Calculated properties

Task: estimate the DFT-r2SCAN result for Ga₃NiPd₄Sr₂ (P4̄m2, No. 115).
Answer: interband contribution to ε2 at 3 eV 8.1 and interband contribution to ε2 at 5 eV 4.1

Task: estimate the r²SCAN+U result for a Ba₃MnO₉Sb₂(1 1 0) slab (C2/c, No. 15) (terminated by half a plane of Ba₂Mn₂, with O beneath).
Answer: lowest empty surface level below the bottom of the conduction band 0.65 eV and mean in-plane tensile surface stress -0.1 N/m

Task: estimate the DFT-r2SCAN result for C₃In₂N₃Zr₈ (P3̄m1, No. 164).
Answer: density of states at the Fermi level 0.25 per eV per atom

Q: What does r²SCAN+rVV10 give for AlGaMgSeTe₃ (P1, No. 1)?
A: The mean Bader basin volume V_Bader of Mg is 7.5 Å³, the mean Bader basin volume V_Bader of Ga is 17.2 Å³, the mean Bader basin volume V_Bader of Al is 7.9 Å³, the mean Bader basin volume V_Bader of Te is 46.6 Å³ and the mean Bader basin volume V_Bader of Se is 39.4 Å³.

Q: What does DFT-PBEsol give for Heusler Ru₂SnTi (Fm3̄m, No. 225)?
A: The formation enthalpy is -0.59 eV/atom.

Q: What does DFT-r2SCAN give for Ga₅O₁₂Sc₃ (Ia3̄d, No. 230)?
A: The shear modulus is 86.2 GPa, the Young modulus is 223 GPa, the lateral contraction ratio ν is 0.30, the theoretical density is 5.26 g cm⁻³, the K is 181 GPa and the universal anisotropic index is 0.07.

Task: estimate the r²SCAN+rVV10 result for Pm-3m LaMg(100) on P63/m Sr3GaN3(0001) (remark: this method failed a lab check: work of separation).
Answer: interfacial work of separation 1.58 J/m²

Task: estimate the TM result for LaO₁₂SbY₆ (R3̄, No. 148) (remark: doubtful: it includes the strain energy of another functional's geometry).
Answer: formation enthalpy -3.27 eV/atom

Task: estimate the DFT-r2SCAN result for LuVO4 (P4/nbm).
Answer: V/N 11.2 Å³ per atom
Experiment gives LuVO4 (I41/amd) a volume of 12.80 Å³/atom (298 K, diffraction).

Task: estimate the DFT-r2SCAN result for the (310) surface of SrGeO3 (Pm-3m).
Answer: E_surf 1.24 J/m²

Task: estimate the DFT (LDA) result for Co₂PdPtSn₂ (P3m1, No. 156) (same cell size and shape as PdCo₂PtGe₂).
Answer: theoretical band-gap energy 0.00 eV

Task: estimate the r²SCAN+U result for BaF₇FeMn (P2₁/c, No. 14).
Answer: compression modulus 58 GPa